We ran r2SCAN on Sr2MnCuP2F [No. 59] and found that its density ρ is 4.53 g/cm³, its signed distance to the hull of all other phases (positive above) is 79 meV/atom, its atomization energy per atom is 4.25 eV per atom and its density of states at the Fermi level is 0.08 per eV per atom.

When LiBaBi [P63/mmc] is calculated with GW (G0W0@PBE), the calculated Eg^dir is 1.046 eV.

We ran PBEsol on RuAl [No. 198] and found that its density of states N(E) averaged over approximately EF ± 0.2 eV is 0.757 states/eV per atom, its Voigt–Reuss–Hill shear modulus is 84.23 GPa, its polycrystalline Young's modulus (Hill) is 222.2 GPa, its elastic stiffness constant C11 is 295.3 GPa, its elastic stiffness constant C12 is 159.6 GPa and its elastic stiffness constant C44 is 97.33 GPa. Measurements on RuAl (Pm-3m) find a shear modulus of 106 GPa (polycrystal, experimental column of Table 8) and a Young's modulus of 267 GPa.

When Al4P3N [No. 160] is calculated with PET-MAD-S 1.6 (machine-learned potential), the frequency of the lowest Γ-point optical mode (negative values denote imaginary frequencies) is 94.49 1/cm.

We ran r2SCAN on Ag6W4S11 [No. 11] and found that its density ρ is 6.24 g/cm³, its signed distance to the hull of all other phases (positive above) is 30 meV/atom and its atomization energy per atom is 4.43 eV per atom.

We ran r2SCAN on Ca4Bi2O [No. 139] and found that its frequency of the lowest Γ-point optical mode (negative values denote imaginary frequencies) is 57.23 1/cm.

We ran r2SCAN+U on KCuMnF6 [C2/c] and found that its total magnetic moment per atom is 0.00 μ_B/atom.

We ran r2SCAN Berry phase and orbital centroids on strained hBN (ε = (+2%, +2%)) containing the substitutional defects C_B at (0,0) and C_N at (-1,-2) and found that its dipole moment change on excitation is 12.2 D.

When Zn2NiO4 [No. 74] is calculated with PBE, the largest atomic magnetic moment is 0.10 Bohr magnetons, the saturation magnetic polarisation Js is 0.02 T, the absolute DOS spin polarization at EF is 22 % and the energy advantage of parallel spin alignment over the best alternative arrangement is 1 meV per magnetic atom.

We ran PBE+D3(BJ) on an ultrathin sheet of HfTe2 [No. 186] (thickness of 3 layers) and found that its energy of cleavage is 0.49 J/m2.

When Rb2MnSe2 [No. 72] is calculated with r2SCAN, the density ρ is 3.86 g/cm³, the signed distance to the hull of all other phases (positive above) is -39 meV/atom and the atomization energy per atom is 3.24 eV per atom.

When CeThN3H [No. 156] is calculated with r2SCAN+rVV10, the density ρ is 8.53 g/cm³ and the atomization energy per atom is 5.97 eV per atom.

When Zr2Ga [No. 140] is calculated with r2SCAN, the formation energy from the elements is -0.53 eV per atom. When Zr2Ga (I4/mcm) is measured, the formation enthalpy is -160 kJ/mol (by direct synthesis calorimetry).

We ran PBE on a thin (10-10)-oriented layer of ZnS (t ≈ 13 Å, outermost S atoms replaced with O) and found that its EA is 3.99 eV.

We ran PBEsol on delafossite CuGaO2 (uniaxial strain ε = +2.4% along [0001]) and found that its frequency of the lowest Γ-point optical mode (negative values denote imaginary frequencies) is 126.8 1/cm, its average κL at room temperature is 25.95 W m-1 K-1 and its isotopically pure lattice thermal conductivity κ_pure at room temperature, averaged over x, y and z is 26.46 W m-1 K-1.

When YRu2B2 [P6222] is calculated with r2SCAN, the calculated electronic band gap is 0.00 eV.

We ran PBE on sulvanite-type Cu3NbS4 [No. 215] and found that its calculated electronic band gap is 1.66 eV.

When RbIr2Sb2 [I4/mmm] is calculated with PBEsol with the coupling to phonons, the Sommerfeld coefficient is 5.76 mJ/(mol K²).

We ran PBEsol on Ti4V2CN [No. 164] and found that its frequency of the lowest Γ-point optical mode (negative values denote imaginary frequencies) is -26.97 1/cm.

We ran r2SCAN on Li3PtSn [No. 160] and found that its density ρ is 6.87 g/cm³, its signed distance to the hull of all other phases (positive above) is 4 meV/atom, its atomization energy per atom is 3.32 eV per atom and its density of states at the Fermi level is 0.20 per eV per atom.

We ran PBE on Ni3CdN [No. 221] ((001) in-plane biaxial strain of +1%) and found that its density of states N(E) averaged over approximately EF ± 0.2 eV is 0.645 states/eV per atom, its elastic strain energy is 2.239 meV/atom and its mean in-plane stress σ∥ (positive = tensile) is 2.975 GPa.

When ThRu2 [Fd-3m] (no spin) is calculated with r2SCAN+rVV10, the volume is 18.3 Å^3/atom. As measured, ThRu2 (Fd-3m) has a volume of 18.67 Å³/atom (diffraction).

We ran r2SCAN on Ba4Cu7Ge3P13 [No. 161] and found that its formation energy from the elements is -0.56 eV per atom.

We ran PBEsol on K2CaMgF6 [No. 225] and found that its K0 is 63 GPa.